Formula & Space group & Case & Functional & Remark & Calculated bandgap [eV] & expt. \\
\hline
ordered In₀.₇₅Ga₀.₂₅As₀.₂₅P₀.₂₅Sb₀.₅ & Cm, #8 & biaxially strained by -1.5% in the (001) plane, cell otherwise fixed & LDA & - & 0.00 & - \\
jagüéite (Pd₃Cu₂Se₄) & - & - & HSE06 & - & 0.00 & - \\
Rb3Mo2Br9 & P63/mmc & - & r²SCAN+U+rVV10 & - & 3.01 & - \\
wurtzite aluminum phosphide & P6₃mc, #186 & under 1.5 GPa & LDA (VWN) & - & 1.79 & AlP (zincblende, F-43m) at ambient pressure: band gap 2.45 eV (298 K, indirect) \\
MnAg₂KCl₆ & P1, #1 & - & HSE06 & - & 0.00 & - \\
TaCuS₃ & Pnma, #62 & - & HSE06 & - & 1.15 & optical gap 1.0 eV (roughly, at an unstated temperature, by diffuse reflectance, on a powder) \\
PtVNb₆ & I4/mmm, #139 & (100) surface, 6.8 Å thick film & r2SCAN & - & 0.00 & - \\
Ba2HfVS6 & Fm-3m & - & HSE06 & - & 0.00 & - \\
mercuric bromide (HgBr₂) & P3m1, #156 & - & HSE06 & - & 2.63 & HgBr2 (Cmc21): band gap 3.6 eV (diffuse reflectance) \\
cubic lead hafnate & Pm3̄m, #221 & - & HSE06 & - & 3.50 & PbHfO3 (perovskite, Pbam): band gap 3.4 eV (optical measurement) \\
vanadium digermanide (VGe₂) & I4/mmm, #139 & - & HSEsol & - & 0.00 & - \\
CuAgSrGe₂ & I4̄m2, #119 & - & AM05 & - & 0.00 & - \\
Bi₂Ba₃TeO₉ & P3̄c1, #165 & - & r²SCANh & - & 3.18 & - \\
RhFe₃YAs₁₂ & P2/c, #13 & - & r2SCAN & - & 0.21 & - \\
calcium zirconate (CaZrO₃) & R3̄, #148 & - & r2SCAN & - & 5.39 & - \\
silver hexafluorotantalate (AgTaF₆) & C2/m, #12 & - & HSE06 & - & 5.46 & - \\
o-hafnium oxide & Pca2₁, #29 & - & DD-RSH-CAM with spin-orbit coupling & - & 7.09 & HfO2 (phase not stated): band gap 5.8 eV (approximate value) \\
BeYKF₆ & P2₁/m, #11 & - & r2SCAN & - & 8.40 & - \\
AgTlS & Pnma, #62 & - & HSE06 & - & 1.37 & - \\
Ga₃Tb₅ & I4/mcm, #140 & - & r2SCAN & 4f levels left out & 0.00 & - \\
C₄H₆N₂O₆ & P1̄, #2 & - & r²SCAN+rVV10 & - & 3.46 & - \\
GaIn₅Mg₆ & Cmmm, #65 & - & r2SCAN & - & 0.00 & - \\
ordered SnTe₀.₅S₀.₅ & R3̄m, #166 & - & HSE06 & - & 0.00 & - \\
Pd₂YLiGe₂ & P3̄m1, #164 & - & r2SCAN & - & 0.00 & - \\